Calculated properties

At the HSE12s level, the (11-20) surface of InAl3N2As2 (P3m1) (7.3 Å film) shows a computed direct band gap of 1.248 eV.
According to RS-DDH, C26H10F4S4 (P21/c) has a computed direct band gap of 3.537 eV.
According to AM05, Mg2ZnO3 (Immm) has a computed direct band gap of 3.587 eV.
According to HISS, zinc-blende CdS has a computed direct band gap of 2.570 eV. As measured, it has a band gap of 2.42 eV (sphalerite, 298 K).
According to DSH, C6H8N2 (P21/c) (at 6 GPa) has a computed direct band gap of 5.497 eV.
At the MS2 level, Ge4RuP4 (P1) shows a computed direct band gap of 1.665 eV.
According to GW (G0W0 from PBE), Rb2SeBr4 (I4/mmm) (+1% biaxial strain in the (110) plane) has a computed direct band gap of 3.909 eV.
At the LC-ωPBE level, RbSnAs (P3m1) shows a computed direct band gap of 4.650 eV.
According to GW (G0W0 from r2SCAN), SrO2(100) (Cmcm) (7.7 Å film) (remark: doubtful) has a computed direct band gap of 5.490 eV.
According to HSE12s, Sc6AlN7 (Immm) (+1.6% biaxial strain in the (001) plane) has a computed direct band gap of 1.667 eV, an elastic strain energy of 9.061 meV per atom and a ⟨σ_∥⟩ (tension positive) of 8.170 GPa.
According to HSE, Ba2SbSnP(100) (P21/m) (7.4 Å film) has a computed direct band gap of 0.987 eV.
According to HSE, AlSiO3 (P-31m) has a computed direct band gap of 7.214 eV.
At the WC level, ordered In0.5Ga0.5As0.5P0.5 (I212121) shows a computed direct band gap of 0.444 eV.
According to DFT-LDA, AuCl3 (P21/c) (at 8 GPa) has a computed direct band gap of 0.924 eV.
According to HSE, CuAlBr4 (I-4) has a computed direct band gap of 4.236 eV, a G_H of 5.12 GPa, a polycrystalline Young's modulus (Hill) of 12.16 GPa, a stiffness matrix element C11 of 11.17 GPa, a stiffness matrix element C12 of 0.34 GPa and a stiffness matrix element C13 of 6.45 GPa. Measurements on CuAlBr4 (P-42c) find an optical gap of 4.39 eV (powder, diffuse reflectance onset).
According to GGA-PBEsol, Ti3Si4C7 (R3m) (+2.4% biaxial strain in the (0001) plane) has a computed direct band gap of 1.196 eV.